Simulation summary

Ti4C2PSe in P-6m2 was studied in HSE06 hybrid DFT, where its volume equals 12.7 Å³ per atom. C4H5AgN2 in P21/c was studied in r²SCAN+rVV10, where its volume equals 9.7 Å³ per atom. When it is measured, the volume is 8.77 Å³/atom (293 K, diffraction). Hf9Ta10O16H13 in I-4m2 was studied in r²SCAN+rVV10, where its volume equals 10.3 Å³ per atom. ErPtP in F-43m was studied in SOGGA11, where its volume equals 20.7 Å³ per atom. W2SeSTe2 in P1 was studied in rVV10, where its volume equals 23.9 Å³ per atom. Within MS-B86bl, ZrAu in P4/nmm is found to have a volume of 19.7 Å³ per atom. KNa2TlBrCl3 in Pm was studied in HSE03, where its volume equals 28.8 Å³ per atom. Within r²SCAN+rVV10, Sc8CoNi2 in C2/m is found to have a volume of 19.2 Å³ per atom. Within PET-OMAD-S (machine-learned potential), Li2MgGeSe3S in P1 is found to have a volume of 23.1 Å³ per atom. Ti6Ni7Zn16 in Fm-3m was studied in r2SCAN meta-GGA, where its volume equals 13.6 Å³ per atom. Within r2SCAN meta-GGA, Ca2Cu3Ga in P63/mmc is found to have a volume of 17.7 Å³ per atom. Within r2SCAN meta-GGA, IrAu2Zn5 in I4/mmm is found to have a volume of 14.7 Å³ per atom. BaCu2GeSe4 in P3121 was studied in r2SCAN meta-GGA, where its volume equals 25.0 Å³ per atom. Within GGA-PBEsol, NiAl5Si2P8 in I-4m2 is found to have a volume of 19.1 Å³ per atom. Within r²SCANh, TlBiTe2 in R-3m is found to have a volume of 35.6 Å³ per atom. C15H13F2NO4 in P-1 was studied in r²SCAN+rVV10, where its volume equals 9.1 Å³ per atom. Tl2VF5 in C2/c was studied in r²SCAN+U, where its volume equals 16.9 Å³ per atom. Cs2CdZnP2 in Ibam was studied in r²SCAN+rVV10, where its volume equals 27.4 Å³ per atom. Fe5O8 in P43212 was studied in HSE06 hybrid DFT, where its volume equals 11.1 Å³ per atom. RuInSe4 in P21/c was studied in MACE-MPA-0 (machine-learned potential) (remark: doubtful: it relaxed to a cell whose proportions differ from the given one's by over 8%), where its volume equals 22.2 Å³ per atom. KZnPO4 in Pna21 was studied in r2SCAN meta-GGA, where its volume equals 14.5 Å³ per atom. In the lab, it shows a volume of 15.30 Å³/atom (diffraction). Within GGA-PBEsol, In2Pb in Fm-3m is found to have a volume of 31.4 Å³ per atom. Within PET-OMat-S (machine-learned potential), CoRhF6 in R-3 is found to have a volume of 13.0 Å³ per atom. Bi14PdBr16 in P-1 was studied in r²SCAN+rVV10, where its volume equals 34.5 Å³ per atom. When Bi14PdBr16 (P-1) is measured, the volume is 35.04 Å³/atom (diffraction).